First-principles data

O17P6Sr2 (space group #4), Sr_i / HSE06 (remark: further charges may be stable) / (2+/0) transition level above the valence band 4.06 eV / (2+/0) transition level below the conduction band 3.42 eV
Ti2CoRh (space group Fm-3m) / r2SCAN / D(E_F) 0.66 per eV per atom
La2AgAlS5 (space group Cmc21) / r2SCAN (remark: signs depend on the cell's orientation) / SHG coefficient d32 -8.59 pm/V / SHG coefficient d31 0.57 pm/V / SHG coefficient d33 0.16 pm/V
Fe2(HPO3)3 (space group P63/m), H and O on each other's sites, charge: 0 / r2SCAN+U / swap energy ΔE_swap for two nearby atoms 1.41 eV
Zr-Co-In compound Zr6Co2In (space group #71) / r2SCAN / mean atoms-in-molecules (AIM) charge on Zr 0.93 e / mean atoms-in-molecules (AIM) charge on Co -1.97 e / mean atoms-in-molecules (AIM) charge on In -1.63 e
CuCrTiS4 (copper chromium titanium sulfide) (space group #46) / r2SCAN / C44 44.6 GPa / C55 36.0 GPa / C66 48.5 GPa
Ag-In-Sn compound Ag2InSn (space group #38) / r2SCAN / C44 12.5 GPa / C55 15.5 GPa / C66 27.9 GPa
Mn-Fe-Al compound MnFe2Al3 (space group #47) / r2SCAN / Mn 3d orbital occupancy per atom 5.9 / occupied Mn 3d band centre relative to E_F -2.40 eV / Fe 3d orbital occupancy per atom 6.8 / occupied Fe 3d band centre relative to E_F -2.66 eV / Al 3p orbital occupancy per atom 2.5 / occupied Al 3p band centre relative to E_F -4.01 eV
V-Nb compound VNb4 (space group #166) / r2SCAN / phonon-limited basal-plane resistivity at room temperature 40.54 μΩ-cm / c-axis electron-phonon resistivity at room temperature 35.91 μΩ-cm / λ 1.758 / electron MFP at room temperature 1.581 nm [lab value: V0.2Nb0.8 (alloy, Im-3m): electron–phonon coupling constant = 0.688 (by McMillan's formula, McMillan formula with mu*=0.13)]
sederholmite (NiSe) / r2SCAN / shear elastic modulus 42.2 GPa / elastic modulus (E) 110 GPa / Poisson's ratio ν 0.31 / D_calc 7.08 g cm⁻³ / inverse volume compressibility 95.3 GPa / universal anisotropic index 0.07 [lab value: density = 7.2 g/cm³ (hexagonal, 298 K)]
zinc blende AlP / PBEsol / average volume per atom 20.5 A^3/atom
Mn-Fe-Ir compound Mn6FeIr (space group #123) / r2SCAN / net magnetic moment μ 1.11 μ_B/atom
Sc2InYN4 (scandium indium yttrium nitride) (space group #10) / PET-OMat-S (machine-learned potential) / average volume per atom 12.7 A^3/atom
Ti-Nb-Mn compound Ti3NbMn (space group #12) / r2SCAN / net magnetic moment μ 0.00 μ_B/atom
ternary skutterudite Ge3Rh2Se3 / r2SCAN / average volume per atom 19.8 A^3/atom
Ga2AlAs3 (gallium aluminum arsenide) (space group #156), biaxially strained by +1.2% in the (0001) plane / HSE06 / lowest q = 0 optical phonon frequency ν_opt (minus sign if imaginary) 40.92 cm^-1